Compound & Symmetry & System & experiment & Functional & Remark & Result \\
\hline
tetragonal Nb$_{5}$Mn (101) & P4/mmm & d$_{slab}$ = 9.1 Å & - & HSE06 & - & density of states within about 0.2 eV of the Fermi level 0.737 states/eV per atom \\
orthorhombic K$_{5}$RhO$_{4}$F$_{2}$ & Amm2 & - & - & r²SCAN & - & energy above hull 65 meV/atom; cohesive energy 3.67 eV/atom; density 2.88 g/cm³ \\
tetragonal Ca$_{3}$Ti$_{2}$O$_{7}$ & I4/mmm & holes & - & HSE06 with spin–orbit coupling & - & highest power factor over relaxation time (300 K) 9.4 ×10¹⁰ W/(m K² s); highest power factor over relaxation time (600 K) 23 ×10¹⁰ W/(m K² s); highest power factor over relaxation time (900 K) 38 ×10¹⁰ W/(m K² s) \\
tetragonal Sr$_{2}$La$_{4}$Sb$_{3}$O$_{2}$ & I4/mmm & - & - & r2SCAN+rVV10 & - & interband ε2 (3 eV) 12; interband ε2 (5 eV) 6.0 \\
VOCl & Pmmn & - & volume 16.44 Å³/atom (diffraction) & revTPSS & it relaxed far from the starting structure & volume 19.8 Å³/atom \\
orthorhombic Ni$_{3}$CuGe$_{2}$ & Imma & - & - & r²SCAN & - & colour CIELAB (L*) 77; colour CIELAB (a*) -1; colour CIELAB (b*) 7; colour CIELAB (C*) 7 \\
tetragonal CrRh$_{2}$Sn & I4/mmm & neutral Rh antisite on the Sn site (Rh$_{\mathrm{Sn}}$), 32-atom supercell, elemental reference states & - & TM & doubtful: it includes the strain energy of another functional's geometry & formation energy 2.29 eV \\
AgGeF3 & Pnma & - & - & r²SCAN & - & density 4.78 g/cm³; energy above competing phases 27 meV/atom; cohesive energy 3.80 eV/atom \\
monoclinic Mn$_{5}$Fe$_{5}$Ga$_{2}$ & C2/m & - & - & r²SCAN & - & electrons per atom (filled shells, Mn 3d) 5.7; band centre from the Fermi level (filled shells, Mn 3d) -2.79 eV; electrons per atom (filled shells, Fe 3d) 6.8; band centre from the Fermi level (filled shells, Fe 3d) -2.58 eV; electrons per atom (filled shells, Ga 4s) 1.3; band centre from the Fermi level (filled shells, Ga 4s) -7.36 eV \\
monoclinic ZnSe$_{2}$O$_{5}$ & C2/c & - & - & r²SCAN & - & electrons per atom (filled shells, Zn 3d) 10; band centre from the valence band top (filled shells, Zn 3d) -4.26 eV; electrons per atom (filled shells, Se 4p) 2.0; band centre from the valence band top (filled shells, Se 4p) -4.96 eV; electrons per atom (filled shells, O 2p) 4.8; band centre from the valence band top (filled shells, O 2p) -2.98 eV \\
monoclinic Mg$_{8}$RhBi$_{2}$ & C2/m & - & - & r²SCAN & - & interband ε2 (3 eV) 16; interband ε2 (5 eV) 4.4 \\
trigonal Bi$_{2}$Cu$_{9}$Ti$_{12}$O$_{36}$ & P-3 & - & - & r2SCAN+U & - & energy above hull 17 meV/atom; density 5.80 g/cm³; formation energy with spin-orbit coupling -2.351 eV/atom \\
HfFe6Ge6 & Immm & - & - & r²SCAN & - & electrons per atom (filled shells, Hf 5d) 3.3; band centre from the Fermi level (filled shells, Hf 5d) -3.18 eV; electrons per atom (filled shells, Fe 3d) 6.8; band centre from the Fermi level (filled shells, Fe 3d) -2.95 eV; electrons per atom (filled shells, Ge 4s) 1.4; band centre from the Fermi level (filled shells, Ge 4s) -9.46 eV \\
tetragonal TaGeNi$_{12}$Ga$_{2}$ & I4/mmm & - & - & PET-MAD-S 1.6 (machine-learned potential) & - & volume 11.3 Å³/atom \\
monoclinic SrWN$_{3}$ & C2/m & - & - & r2SCAN shifted to the HSE06 gap & - & refractive index at 589 nm (along b) 2.60; refractive index at 589 nm (at 25° from c) 2.60; refractive index at 589 nm (at 11° from a) 3.58 \\
trigonal Ca$_{2}$CuZnSn$_{2}$ & P3m1 & - & - & r²SCAN & - & computed band gap 0.00 eV \\
tetragonal MgSc$_{2}$Co & P4/mmm & - & - & PBEsol & - & bulk modulus 66 GPa \\
AgBiOTe & P4/nmm & - & - & r2SCAN+rVV10 & - & formation energy -0.66 eV/atom \\
Fe2O(PO4) & C2/c & - & - & PBEsol+U, on the structure from r2SCAN+U, of the electrons alone, at long wavelengths & - & birefringence 0.925; refractive index 2.849 \\
cubic Na$_{2}$HgPb & F-43m & - & - & r²SCAN & - & interband ε2 (3 eV) 13; interband ε2 (5 eV) 2.8 \\
orthorhombic AlSbTe & Pnma & - & - & HSE06 & - & computed band gap 1.56 eV \\
tetragonal Pb$_{7}$SeTe$_{6}$ & I4/mmm & neutral vacant Pb site (Va$_{\mathrm{Pb}}$) (site 3 of 4), 28-atom supercell, elemental reference states & - & AM05 & doubtful: it includes the strain energy of another functional's geometry & formation energy 1.60 eV \\
triclinic C$_{11}$H$_{19}$N$_{4}$O$_{4}$P & P-1 & - & - & r2SCAN+rVV10 & - & formation energy -0.42 eV/atom \\
monoclinic NbWS$_{2}$Te$_{2}$ & Cm & - & - & rVV10 & - & formation energy -0.60 eV/atom \\